Simulation summary

Calculations on Gd2Hf5B10C3 (space group Cmmm) with DFT-r2SCAN yield a density ρ of 10.20 g/cm^3, a formation energy with respect to competing phases of 116 meV per atom, an atomisation energy per atom of 7.03 eV per atom and an electronic density of states at the Fermi level N(E_F) of 0.28 per eV per atom.
Calculations on TiSCl (space group Pmmn) with DFT-r2SCAN yield a smallest principal value of ħω_p of 0.56 eV, a solar absorptance of a flat surface of 63 %, a plasmonic quality factor −ε_1/ε_2 at 633 nm of 0.00, a reflectivity R(λ = 633 nm) of 19 %, a light transmittance τ_v of a layer of thickness 10 nm under daylight illumination of 62 % and a polarization contrast in reflectance at 633 nm of 16 points.
With PET-OMat-S (machine-learned potential), we obtain for InBN2 (space group P-4m2) an elastic stiffness coefficient c44 of 112.4 GPa, a Poisson's ratio from the Hill-averaged bulk and shear moduli of 0.274, a polycrystalline P-wave velocity of 7.355 km/s, a transverse wave speed c_T in a polycrystalline solid of 4.104 km/s and a Debye temperature from elastic constants of 627.3 K.
Calculations on rock-salt ScAs (space group Fm-3m) with DFT-r2SCAN yield a net magnetic moment μ of 0.00 μ_B/atom.
Calculations on Ta3UC2N2 (space group P-3m1) with DFT-r2SCAN yield a net magnetic moment μ of 0.00 μ_B/atom.
With DFT-r2SCAN, we obtain for MgNaCl3 (space group R-3) a density ρ of 2.24 g/cm^3, a formation energy with respect to competing phases of 6 meV per atom and an atomisation energy per atom of 3.47 eV per atom.
With DFT-PBEsol, we obtain for ScMg4 (space group I4/m) a ΔH_f of 0.03 eV per atom.
With DFT-PBEsol, we obtain for Mo2Nb (space group P-3m1) a DOS within ~0.2 eV of E_F of 0.536 states/eV per atom, a Fermi-surface average of v_F of 7.583 10⁵ m/s, a modulus of rigidity (Hill average) of 103.9 GPa, a VRH-averaged elastic modulus E of 273.4 GPa, an elastic stiffness coefficient c11 of 384.1 GPa and an elastic stiffness coefficient c12 of 172.1 GPa.
Calculations on beta-cristobalite silica (space group I-42d) (under biaxial strain of +2% in the (001) plane, other dimensions fixed) with PET-OMAD-S+D3(BJ) (machine-learned potential) yield a ΔE vs. the undeformed cell of 1.495 meV per atom and a half-trace of the in-plane stress tensor (compression negative) of 0.811 GPa.
With r2SCAN, we obtain for GaAs, doped with 10^18.36 cm⁻³ Be, grown at 500 °C with anion share 0.57 (remark: an upper limit) a log10 of the compensating charge concentration in cm⁻³ of 12.
With DFT-PBEsol, we obtain for Na2O (space group Fm-3m) (at 15 GPa) a calculated lowest direct band-gap energy E_dir of 2.801 eV.
With PBE+D3(BJ), we obtain for ZnSiN2 (zinc silicon nitride) (space group P3m1) (+1% (0001) biaxial strain) a hole effective mass (harmonic mean over directions) of 0.690 m_0, a ΔE vs. the undeformed cell of 2.560 meV per atom and a half-trace of the in-plane stress tensor (compression negative) of 3.805 GPa.
With DFT-r2SCAN, we obtain for Al2Be2Cu2Co3 (space group I4mm) a volume per atom of 10.4 Å³ per atom.
Calculations on Pt2TmLi7 (space group R-3m) with DFT-r2SCAN yield a density ρ of 5.85 g/cm^3, a formation energy with respect to competing phases of 33 meV per atom and an electronic density of states at the Fermi level N(E_F) of 0.34 per eV per atom.
Calculations on Bi2CdBa2 (space group Ibam) with r2SCAN+rVV10 yield a shear modulus of 15 GPa and a modulus of elasticity of 40 GPa.
Calculations on LiYbO2 (space group C2/m) with DFT-r2SCAN yield a maximum magnetic moment on an individual atom of 0.93 Bohr magnetons and an energetic preference for ferromagnetism over the lowest-lying alternative ordering of -2 meV per magnetic atom. Measurements on LiYbO2 (tetragonal, stretched diamond Yb lattice, I41/amd) find an ordered moment of 1.26 μB (for Yb, 0.27 K, neutron powder diffraction).
With DFT-r2SCAN, we obtain for Pt (platinum) (space group Fm-3m) a volume per atom of 15.3 Å³ per atom. Experimentally, it has a volume of 15.09 Å³/atom (diffraction).
With DFT-PBEsol, we obtain for CoCuGa2 (space group Fm-3m) (on the lattice of CoCuAl2) a lowest optical phonon frequency at Γ (imaginary shown as negative) of 140.3 cm^-1.
With r2SCAN+rVV10, we obtain for CuBr2Cl5 (space group P2/c) a ΔH_f of -0.32 eV per atom.
Calculations on Zn2TiO4 (zinc orthotitanate) (space group Cc) with DFT-r2SCAN yield a density ρ of 5.34 g/cm^3 and an atomisation energy per atom of 5.05 eV per atom. When Zn2TiO4 (spinel, Fd-3m) is measured, the density is 5.12 g/cm³.
With DFT-r2SCAN, we obtain for Mn2IrIn (space group P4/mmm) a density ρ of 10.54 g/cm^3, a formation energy with respect to competing phases of 76 meV per atom, an atomisation energy per atom of 4.25 eV per atom and an electronic density of states at the Fermi level N(E_F) of 0.39 per eV per atom.
With DFT-r2SCAN, we obtain for V3SnN3 (space group R-3c) a net magnetic moment μ of 0.00 μ_B/atom.
With DFT-r2SCAN, we obtain for NaBa3CoVO8 (space group P3m1) a maximum magnetic moment on an individual atom of 2.91 Bohr magnetons, a saturation magnetic polarisation J_s of 0.00 T and an energetic preference for ferromagnetism over the lowest-lying alternative ordering of -18 meV per magnetic atom.
Calculations on EuCaLi4Si2 (space group R-3m) with r2SCAN+rVV10 yield a density ρ of 3.19 g/cm^3, a formation energy with respect to competing phases of 15 meV per atom, an atomisation energy per atom of 2.95 eV per atom and an electronic density of states at the Fermi level N(E_F) of 0.12 per eV per atom.
With PET-OMAD-S+D3(BJ) (machine-learned potential), we obtain for Al2GaN3 (space group P3m1) (-1% (0001) biaxial strain) a ΔE vs. the undeformed cell of 3.103 meV per atom and a half-trace of the in-plane stress tensor (compression negative) of -4.766 GPa.
With DD-r2SCANH with spin-orbit coupling, we obtain for Sr2Br3 (space group P63mc) a calculated energy gap of 1.85 eV.
With DFT-r2SCAN, we obtain for ThCo2Ge2 (space group P4/nmm) a maximum magnetic moment on an individual atom of 1.06 Bohr magnetons, a saturation magnetic polarisation J_s of 0.00 T, an absolute spin polarisation at the Fermi level of 0.0 % and an energetic preference for ferromagnetism over the lowest-lying alternative ordering of -25 meV per magnetic atom.
With PET-MAD, by classical dynamics, we obtain for PaSrF7 (space group P21/m) (element: F, temperature: 800, vacancies: 0) a log10 of the F tracer diffusivity (or its upper bound) at 800 K in the defect-free crystal from universal MLIP molecular dynamics of -5.25 cm²/s, a log ionic conductivity log₁₀ σ_F at 800 K, or its upper bound, from universal-potential MD simulations of the ideal crystal of -0.31 S/cm and a universal-potential MD activation energy Q for fluorine diffusion in the ideal crystal of 0.18 eV.
With SevenNet-0+D3(BJ) (machine-learned potential), we obtain for a 2D slab of MoW2S3Se3 (space group Cm) (thickness 1 layer) an energy of cleavage of 0.52 J/m^2.
With DFT-PBEsol, we obtain for Rb (rubidium) (space group Im-3m) (+0.8% (001) biaxial strain) a product of resistivity and electron mean free path in the ab plane of 24.86 10⁻¹⁶ Ω m² and a (ρλ)_c of 25.05 10⁻¹⁶ Ω m².
With DFT-r2SCAN, we obtain for Ni2HfLuP2 (space group P63/mmc) a volume per atom of 15.1 Å³ per atom.
With DFT-r2SCAN, we obtain for Au4K5Se8Br (space group P4/m) a volume per atom of 28.7 Å³ per atom.